Simulation summary

| compound | symmetry | case | lab value | method | remark | result |
|---|---|---|---|---|---|---|
| SrFeRhP$_2$ | I$\bar{4}$m2, tetragonal | - | - | optB88-vdW | - | incompressibility 94 GPa |
| ScPd$_2$Zn$_9$ | R$\bar{3}$m, rhombohedral | - | - | DFT-r2SCAN | - | ρλ product along the least favorable axis 36.3 ×10⁻¹⁶ Ω m² |
| YMoO$_3$ | Pnma, orthorhombic | - | - | r2SCAN+U | - | second-order elastic constant C$_{11}$ 356 GPa; second-order elastic constant C$_{12}$ 142 GPa; second-order elastic constant C$_{13}$ 169 GPa; second-order elastic constant C$_{22}$ 237 GPa; second-order elastic constant C$_{23}$ 119 GPa; second-order elastic constant C$_{33}$ 269 GPa |
| ZrNb$_2$Pd$_9$ | I4/mmm, tetragonal | - | - | DFT-r2SCAN | - | modulus of elasticity in shear 83 GPa; tensile modulus 220 GPa |
| Y$_3$CoTe | P2$_1$/m, monoclinic | +3% shear strain between [010] and [100] | - | DFT-PBEsol | - | theoretical energy band gap 0.00 eV |
| FeF$_3$ | P6$_3$/mmc, hexagonal | - | FeF3 (R-3c): bulk modulus = 14 GPa (time-of-flight neutron powder diffraction to 8.28 GPa) | r2SCAN+U | - | incompressibility 108 GPa |
| La6SiSe3S2 | C2/m | (100) surface, ending in La2SeS over La2SiSe | - | r2SCAN+rVV10 | - | work function φ 2.28 eV |
| Mg$_2$ZrIn$_4$Sn | I4/mmm, tetragonal | - | - | DFT-r2SCAN | - | E$_{form}$ -0.13 eV atom⁻¹ |
| Mg$_2$TaN$_3$ | Cmc2$_1$, orthorhombic | (110) facet, top layer N, then MgTaN, from the bulk band edges | - | DFT-HSE06 | - | conduction band minimum below the vacuum level 0.71 eV |
| Mg$_6$Ir$_2$Zn | P4$_2$/mnm, tetragonal | - | - | DFT-r2SCAN | - | density of states at the Fermi level 0.28 per eV per atom |
| tetragonal ZnSiAs$_2$ (110) on tetragonal CuAlSe$_2$ (110) | - | - | - | r2SCAN+rVV10 with HSE06 band edges | not checked against measurements | valence band offset ΔE$_v$ (positive if lower in the substrate) 0.64 eV; conduction band offset ΔE$_c$ (positive if lower in the substrate) 0.02 eV |
| GaS | R$\bar{3}$m, rhombohedral | N$_{\mathrm{S}}$ defect | - | r2SCAN+rVV10 with HSE06 band edges | - | trap level E$_t$ − E$_v$ (0/-) 0.41 eV; trap depth E$_c$ − E$_t$ (0/-) 2.01 eV |
| Fe3Co2Pt3 | Immm | - | - | DFT-r2SCAN | - | ρλ product along the least favorable axis 14.4 ×10⁻¹⁶ Ω m²; spin polarization of the current 52 % |
| MoS$_2$ | P6$_3$mc, hexagonal | - | - | HSE06+D3(BJ) | - | theoretical energy band gap 0.00 eV |
| ThNiAs$_2$ | P4/nmm, tetragonal | (112) facet | - | DFT-r2SCAN | - | work function φ 3.95 eV |
| V2In | I4/mmm | - | - | DFT-r2SCAN | - | ρλ product along the least favorable axis 61.6 ×10⁻¹⁶ Ω m² |
| In$_5$Ga$_7$ | P1, triclinic | - | - | DFT-r2SCAN | - | volume 22.1 Å3/atom |
| Ca$_3$Ir(CN)$_3$ | P6$_3$/m, hexagonal | conduction electrons | - | r2SCAN + SOC | The undoped crystal's own electrons and holes change the coefficient by 10 μV/K or more up to 10¹⁸ per cm³ at 900 K, and the second set's often at heavier doping and lower temperature too. Those values hang on the gap, and on giving electrons and holes the same relaxation time. r2SCAN usually makes a gap too narrow. HSE06 gives these bands a gap of 1.43 eV | S (900 K, doping 1e+18 cm⁻³) -470 μV/K; S (900 K, doping 1e+19 cm⁻³) -406 μV/K; S (900 K, doping 1e+20 cm⁻³) -219 μV/K; S (900 K, doping 1e+21 cm⁻³) -72 μV/K |
| GeAt$_2$ | R$\bar{3}$m, rhombohedral | - | - | r2SCAN shifted to the HSE06 gap + SOC | - | theoretical absorption threshold measured from the band-gap energy 0.14 eV; direct absorption edge (α = 10 μm⁻¹) 1.81 eV; direct-transition absorption coefficient α(589 nm) 20 per μm; ideal PCE at 0.5 μm absorber thickness (direct transitions only) 29.1 % |
| Pd$_2$SbTe$_6$ | R$\bar{3}$, rhombohedral | - | - | r2SCAN+rVV10 | - | volume 26.4 Å3/atom |
| CuSnO(AsO$_4$) | C2/c, monoclinic | - | - | DFT-r2SCAN | - | density of states at the Fermi level 0.11 per eV per atom |
| C$_7$H$_{14}$ClN$_{10}$NdO$_6$ | P$\bar{1}$, triclinic | V$_{\mathrm{H}}$ defect, site 2i at 0.48 0.34 0.74 | - | r2SCAN+rVV10 with HSE06 band edges | further charges may be stable | E$_{ZPL}$ (electron capture, initial charge 0) 3.28 eV; E$_{rel}$ (e⁻ capture at q = 0) 0.58 eV; average phonon energy ⟨ħω⟩ for electron trapping at a defect of charge 0 140 meV; classical barrier for nonradiative electron capture in the 0 charge state 3.16 eV; emission peak energy for radiative electron capture in charge state 0 2.70 eV; PL FWHM (300 K, electron capture, initial charge 0) 0.67 eV |
| ScInF6 | R-3 | electrons | - | r2SCAN + SOC | - | S (600 K, doping 1e+18 cm⁻³) -547 μV/K; S (600 K, doping 1e+19 cm⁻³) -351 μV/K; S (600 K, doping 1e+20 cm⁻³) -174 μV/K; S (600 K, doping 1e+21 cm⁻³) -97 μV/K |
| In$_{0.5}$Al$_{0.125}$Ga$_{0.375}$As–In$_{0.4375}$Al$_{0.5625}$As$_{0.9375}$Sb$_{0.0625}$ heterointerface, pseudomorphic on InP(001) | - | - | - | HSE06 + SOC | - | conduction band offset ΔE$_c$ (positive if lower in the first layer) 0.446 eV; valence band offset ΔE$_v$ (positive if lower in the second layer) 0.103 eV; theoretical bandgap of the first layer 0.825 eV; theoretical bandgap of the second layer 1.37 eV |